According to HSE06 + spin-orbit coupling, p-type transport in wurtzite AlSb has a Seebeck coefficient at 300 K (doping 1e+18 per cm³) of 350 μV/K, a Seebeck coefficient at 300 K (doping 1e+19 per cm³) of 177 μV/K and a Seebeck coefficient at 300 K (doping 1e+20 per cm³) of 83 μV/K.
At the r²SCAN+rVV10 level, rhombohedral KNa₂SbCl₆ (R3) shows an energy above hull of 35 meV/atom, a cohesive energy of 3.12 eV/atom, a density of 2.53 g/cm³ and a formation energy with spin-orbit coupling of -1.734 eV/atom.
At the DFT (r2SCAN) level, orthorhombic Ca₂LaTaN₄ (Pmn2₁) (at T = 600 K) shows a median free path (heat carriers) of 31 nm, a median speed (heat carriers) of 2.7 km/s and a median lifetime (heat carriers) of 12 ps.
According to r²SCAN+rVV10, triclinic C₈H₁₆CuN₆O₇ (P1̄) has a field gradient Vzz (Cu) of -13.0 ×10²¹ V/m², a field gradient's asymmetry (Cu) of 0.18, a quadrupole coupling size (Cu) of 69.3 MHz and a highest NQR line (Cu) of 34.8 MHz.
Experiment gives Nb2CAs (P63/mmc) a superconducting temperature of 2 K (roughly). According to DFT (r2SCAN), Nb2CAs MAX phase (P63/mmc) has an electron phonon coupling lambda of 0.44, a three lowest branches share of lambda of 18 %, a superconducting temperature of 1.0 K, a superconducting temperature anisotropic of 1.0 K, a superconducting temperature by McMillan's formula of 1.2 K and a superconducting temperature by Allen and Dynes formula of 1.2 K.
At the DFT (r2SCAN) level, the V 2p core level of V3B4 (Immm) (reference: vanadium, in space group 229) shows a binding energy from the Fermi level of 513.04 eV, a binding energy shift of 0.94 eV, an initial state part of the shift of 0.87 eV and a screening part of the shift of 0.07 eV.
At the r²SCAN+rVV10 level, rhombohedral Cs₄Dy₃HoSe₈ (R3̄m) shows a formation energy of -2.04 eV per atom.
According to DFT (r2SCAN), Ta4ZnGaC2 (P-6m2) has a formation energy of -0.51 eV per atom.
According to r²SCAN+U, Rb3U2NpO9 (P-3m1) has a sizes of spin moments (with spin-orbit coupling, U) of 0.87 μB and a sizes of spin moments (with spin-orbit coupling, Np) of 1.77 μB.
According to DFT (r2SCAN), orthorhombic La₂Pd₃Ga₂ (Cmcm) has an electrons per atom (filled shells, Ga 4s) of 1.1, a band centre from the Fermi level (filled shells, Ga 4s) of -6.44 eV, an electrons per atom (filled shells, Ga 4p) of 2.0 and a band centre from the Fermi level (filled shells, Ga 4p) of -2.72 eV.
According to DFT (r2SCAN), orthorhombic Pd₃Zn₂Al (Cmmm) has an interband ε2 (0.5 eV) of 53, an interband ε2 (0.75 eV) of 16, an interband ε2 (1 eV) of 7.4, an interband ε2 (1.25 eV) of 4.5, an interband ε2 (1.5 eV) of 3.2 and an interband ε2 (2 eV) of 4.0.
According to HSEsol, RbKTe2 (Pmc21) has a calculated band gap of 1.54 eV.